According to r2SCAN and HSE06, Er2CuB4O10 [P21/c] has a highest polar longitudinal frequency of 1301 cm-1.
At the DFT-r2SCAN level, Ag6Zn3Al2 [R-3m] shows an interband ε2 (3 eV) of 8.4 and an interband ε2 (5 eV) of 3.5.
At the DFT-r2SCAN level, FePd₈Al₂ [Immm] shows a largest spin moment within a sphere of 3.54 μB.
According to DFT-HSE06, Ca₂VO₄ [P2₁/c] has an electronic permittivity of 3.62, a refractive index of 1.90, a birefringence of 0.103, a reflectance below the gap of 0.097 and an electronic polarisability of 10.3 Å³ per formula unit.
According to DFT-r2SCAN, Pd6Cu5Al [Cmmm] has a permittivity at 633 nm (ε1) of -10 and a permittivity at 633 nm (ε2) of 19.
According to DFT-r2SCAN, olivine-type NaGdGeO₄ has a quadrupole coupling size (Gd) of 496 MHz, a highest NQR line (Gd) of 255 MHz, a field gradient Vzz (Ge) of -6.08 ×10²¹ V/m², a field gradient's asymmetry (Ge) of 0.98, a quadrupole coupling size (Ge) of 28.8 MHz and a highest NQR line (Ge) of 4.41 MHz.
According to r2SCAN+SOC, Bi₂O₂(SO₃) [P1] has a undoped conductivity over relaxation time (900 K) of 3.7e-05 ×10¹⁸ per Ω m s.
According to DFT-r2SCAN, Ti₄MoAu₃ [P4/mmm] has a states at the Fermi level of 0.87 per eV per atom.
According to DFT-r2SCAN, Li2BeSiTe4 [I-4] (at 2 GPa) has a calculated smallest direct gap of 2.149 eV.
According to r2SCAN+rVV10, IrTe2Br [R3m] has a field gradient Vzz (Br) of 64.5 ×10²¹ V/m², a field gradient's asymmetry (Br) of 0.00, a quadrupole coupling size (Br) of 482 MHz and a highest NQR line (Br) of 241 MHz.
At the EAM (force field) level, WNi₄ [R3̄m] (in the WPd₄ lattice) shows a lowest optical phonon at the zone centre (negative if imaginary) of 27.58 cm⁻¹.
According to r2SCAN+rVV10 shifted to the HSE06 gap, KCuMgSe₂ [P2/c] has an onset of direct absorption at 1 per μm of 3.45 eV, a calculated onset above band gap of 0.23 eV, an onset of direct absorption at 10 per μm of 4.14 eV, a direct absorption at 589 nm of 0.00 per μm and an efficiency of an ideal solar cell 0.5 μm thick by direct absorption of 1.5 %.
According to DFT-r2SCAN, La₁₁Mg₉Co₄ [Cmmm] has a states at the Fermi level per eV per atom of its element (La 5d) of 1.04, a states at the Fermi level per eV per atom of its element (La 4f) of 0.084 and a states at the Fermi level per eV per atom of its element (Co 3d) of 0.23.
At the GAM level, a Ge_As center (site 3 of 6) in InGa₃B₂As₆ [Pm] (site fraction 1/12) shows a density of states within about 0.4 eV of the Fermi level of 0.167 states/eV per atom.
At the DFT-PBEsol level, GaAl₂SbP₂ [Cm] shows a volume of 22.8 Å³/atom.
According to PBEsol+D3, K₅PS [P4/mmm] has a formation energy of -0.71 eV/atom.
Experimentally, MgNi2Sn (Fm-3m) has a volume of 14.17 Å³/atom (diffraction). At the DFT-r2SCAN level, MgNi₂Sn [Fm3̄m] shows a volume of 14.2 Å³/atom.
According to DFT-r2SCAN, Sc6AuP2Se3 [C2/m] has a states at Fermi level with spin-orbit coupling of 0.45 per eV per atom.
At the r2SCAN+U level, NaPuBr₆ [R3̄] shows a formation energy of -1.35 eV/atom.
According to r2SCAN+rVV10, C₉H₁₀HoNO₉ [P1̄] has a bulk over shear modulus of 1.62, a longitudinal sound speed of 3.96 km/s, a transverse sound speed of 2.30 km/s, a mean sound speed of 2.55 km/s, a Debye temperature of 356 K and a minimum lattice thermal conductivity of 1.0 W/(m K).
According to r2SCAN+rVV10, LiSrBr3 [C2/c] has an energy above hull of 47 meV/atom, a cohesive energy of 3.71 eV/atom and a density of 3.71 g/cm³.
According to DFT-r2SCAN, Ag₄ZnSn [P4/mmm] has a mean Bader charge (Ag) of -0.10 e, a mean Bader charge (Zn) of 0.32 e and a mean Bader charge (Sn) of 0.09 e.
According to DFT-r2SCAN, Fe₂Co₄GaSi [R3̄m] has a site moments (Fe) of 3.00 μB and a site moments (Ga) of -0.05 μB.
According to r2SCAN+U, Mn(IO3)2 [P21] (remark: without scattering by spins) has a lattice thermal conductivity along a at 300 K by the Boltzmann equation in r2SCAN+U of 2.24 W/(m K), a lattice thermal conductivity along b at 300 K by the Boltzmann equation in r2SCAN+U of 1.18 W/(m K), a lattice thermal conductivity along c at 300 K by the Boltzmann equation in r2SCAN+U of 2.11 W/(m K), a lattice thermal conductivity in its best direction at 300 K by the Boltzmann equation in r2SCAN+U of 2.26 W/(m K) and a mean lattice thermal conductivity with one isotope of each element at 300 K by the Boltzmann equation in r2SCAN+U of 1.84 W/(m K).
According to DFT-r2SCAN, Y₅ScSb₆ [C2/m] (biaxial ε_∥ = +0.75%, (001) plane) has a volume of 29.5 Å³/atom.
At the r2SCAN with HSE06 band edges level, PdTe on α-Ga2O3(0001) (remark: this method failed its lab check) shows an electron barrier of 2.60 eV and a hole barrier of 2.02 eV.
According to r2SCAN+rVV10 with HSE06 band edges, an Ag_In center in Ag₂InAlTe₄ [I4̄] (at the allowed chemical potentials that minimize its formation energy) (remark: further charges may be stable) has a formation energy with Fermi level at valence band top (charge -1) of 1.33 eV and a formation energy with Fermi level at valence band top (charge -2) of 2.22 eV.
At the r2SCAN+U level, BaMn2O4 [P21/m] (at 300 K) shows a lattice thermal conductivity of 5.9 W/(m K), an isotopically pure lattice thermal conductivity of 5.9 W/(m K), a lattice thermal conductivity in 100 nm grains of 4.8 W/(m K), a lattice thermal diffusivity of 2.5 mm²/s, an isochoric heat capacity of 2.37 MJ/(m³ K) and a heat capacity weighted anharmonic linewidth percent of frequency of 2.7.
At the DFT-r2SCAN level, TiNi6Zn3 [P21/m] shows a volume of 11.6 Å³/atom.
At the TASK level, KNa2LaI6 [R3] shows a calculated smallest direct gap of 4.066 eV.
At the DFT-PBEsol level, Li₂Ta₂SeS₃ [P3m1] (-0.75% uniaxial strain parallel to [11̄00]) shows a lowest optical phonon at the zone centre (negative if imaginary) of 45.07 cm⁻¹, a mean electronic relative permittivity of 11.79 and a long-wavelength refractive index (mean over directions) of 3.434.
At the DFT-PBEsol level, Ir3Zn7 [C2/m] shows an elastic Debye temperature of 324.7 K.